When orthorhombic LaTaO4 (+3% (100) biaxial strain) is calculated with r2SCAN, the lowest q = 0 optical phonon frequency ν_opt (minus sign if imaginary) is 64.94 cm-1. We ran HSE06 on the Sn_As defect (site 1 of 3) in In2Ga3As3Sb2 [Cm] (1 out of 9) (remark: doubtful) and found that its substitution energy is 1.45 eV. We ran r2SCAN on Al3O3(PO4) [R3m] (at 300 K) and found that its size of cubic forces relative to harmonic forces in per cent for classical thermal motion is 12, its 100 × τ_4ph⁻¹/τ_total⁻¹ for heat-carrying modes is 15 and its percentage of κ_lat carried by phonon coherences is 3. We ran r2SCAN on Ge9C [R3m] (fixed Si9C cell) and found that its lowest q = 0 optical phonon frequency ν_opt (minus sign if imaginary) is 45.19 cm-1. We ran r2SCAN on SrTeO4 [Pbcn] and found that its pressure coefficient of the highest-frequency mode is 5.8 cm-1/GPa, its Grüneisen constant of the highest-frequency vibration is 0.61, its lowest mode Grüneisen parameter γ_i, excluding modes below 50 cm-1 is -0.6 and its bulk modulus is 83 GPa. When a (01-15)-oriented surface of Ba3V2Se8 [R-3m] (3 Se termination above Se) is calculated with r²SCAN+rVV10, the surface energy is 0.38 J m⁻². When TiPdGe [P31m] is calculated with r2SCAN, the N(E) within ~0.4 eV of E_F is 0.579 states/eV per atom. When FrMnF4·2H2O [C2/c] is calculated with r²SCAN+U, the energy above the hull (EAH) is 0.0 meV per atom, the mass per unit volume is 4.05 g/cc and the spin-orbit-corrected formation energy per atom is -2.023 eV per atom. We ran r2SCAN on the (331) surface of HfZrOs2 [Fm-3m] and found that its surface energy is 2.89 J m⁻². We ran r²SCAN+rVV10 on La4Sb3 [I-43d] and found that its N(E_F) with SOC is 1.14 per eV per atom. We ran HSE06 + spin-orbit coupling on holes in Mg3Al14O24 [Cm] (remark: The holes are so heavy that they may hop rather than move in bands, which the calculation assumes) and found that its absolute Seebeck coefficient S(T = 300 K) at doping level N = 1e+18 cm⁻³ is 724 μV K⁻¹, its absolute Seebeck coefficient S(T = 300 K) at doping level N = 1e+19 cm⁻³ is 526 μV K⁻¹, its absolute Seebeck coefficient S(T = 300 K) at doping level N = 1e+20 cm⁻³ is 327 μV K⁻¹ and its absolute Seebeck coefficient S(T = 300 K) at doping level N = 1e+21 cm⁻³ is 123 μV K⁻¹. We ran QSGW with the vertex on scheelite-type CaWO4 and found that its vertex-corrected QSGW band gap is 7.43 eV and its minimum vertical gap E_g,dir at the vertex-corrected QSGW level is 7.43 eV. When amorphous Ti–Hf–O (24.3 at.% Ti, 9 at.% Hf and 66.7 at.% O) is calculated with r²SCAN+rVV10 (remark: a learned potential made the glass), the 300 K min. thermal conductivity (Cahill-Pohl) is 1.1 W m-1 K-1, the Cahill-Pohl minimum thermal conductivity at high temperature is 1.2 W m-1 K-1, the v_L is 5.45 km/s and the transverse sound velocity v_t is 2.98 km/s. When Ti2InO [P63/mmc] is calculated with PBEsol, the lowest q = 0 optical phonon frequency ν_opt (minus sign if imaginary) is 64.64 cm-1. We ran r²SCAN+U + spin-orbit coupling on electrons in SrNiO3 [P63mc] and found that its absolute Seebeck coefficient S(T = 600 K) at doping level N = 1e+18 cm⁻³ is -801 μV K⁻¹, its absolute Seebeck coefficient S(T = 600 K) at doping level N = 1e+19 cm⁻³ is -602 μV K⁻¹, its absolute Seebeck coefficient S(T = 600 K) at doping level N = 1e+20 cm⁻³ is -404 μV K⁻¹ and its absolute Seebeck coefficient S(T = 600 K) at doping level N = 1e+21 cm⁻³ is -210 μV K⁻¹. We ran r2SCAN on monoclinic Dy2O3 [C2/m] and found that its Fröhlich α (electrons) is 3.13, its e⁻ polaron binding energy is 198 meV, its polaron mass for electrons is 2.1 mₑ, its hole polaron coupling constant (Froehlich alpha) is 5.14, its hole polaron binding energy is 333 meV and its average LO phonon energy is 60 meV. When Ca5Pd2Pt [I4/mcm] is calculated with r2SCAN, the hyperbolic bandwidth is 0.00 eV and the mean imaginary part of the interband dielectric function from 800 to 2500 nm is 32. When the Cu_Hf defect in amorphous Al2HfO5 (site-to-site average) is calculated with HSE06 (remark: this method failed its lab check; a learned potential made the glass; only 1 of 6 sites gave a value), the effective correlation energy U_eff at q = -1 is 1.20 eV. We ran PET-MAD-S 1.6+D3(BJ) (machine-learned potential) on 9R-ZnS and found that its cell volume per atom is 19.3 Å^3/atom. Experimentally, ZnS (10-layer polytype, P63mc) has a volume of 19.76 Å³/atom (diffraction). When MgGa4Al [P-6m2] is calculated with r2SCAN, the ρλ product along the least favorable axis is 15.5 ×10⁻¹⁶ Ω m². We ran r2SCAN on RbAu(IO3)4 [C2] (remark: signs depend on the cell's orientation) and found that its piezoelectric charge coefficient d34 is -30.9 pC/N and its piezoelectric charge coefficient d36 is -16.7 pC/N. We ran HSE06 + spin-orbit coupling on holes in BaHf(BO3)2 [R-3c] and found that its absolute Seebeck coefficient S(T = 300 K) at doping level N = 1e+18 cm⁻³ is 662 μV K⁻¹, its absolute Seebeck coefficient S(T = 300 K) at doping level N = 1e+19 cm⁻³ is 464 μV K⁻¹, its absolute Seebeck coefficient S(T = 300 K) at doping level N = 1e+20 cm⁻³ is 268 μV K⁻¹ and its absolute Seebeck coefficient S(T = 300 K) at doping level N = 1e+21 cm⁻³ is 95 μV K⁻¹. We ran r²SCAN+rVV10 on C4H7N3O5S [Cc] and found that its average Bader volume of C is 8.0 Å^3, its average Bader volume of H is 3.1 Å^3, its average Bader volume of O is 16.7 Å^3, its average Bader volume of N is 14.5 Å^3 and its average Bader volume of S is 3.6 Å^3. We ran HISS on alpha-BiTaO4 (using the r²SCAN-relaxed structure) and found that its calculated min. direct gap is 5.15 eV. In experiments on BiTaO4 (P-1), the band gap is 2.77 eV (powder, UV-visible diffuse reflectance).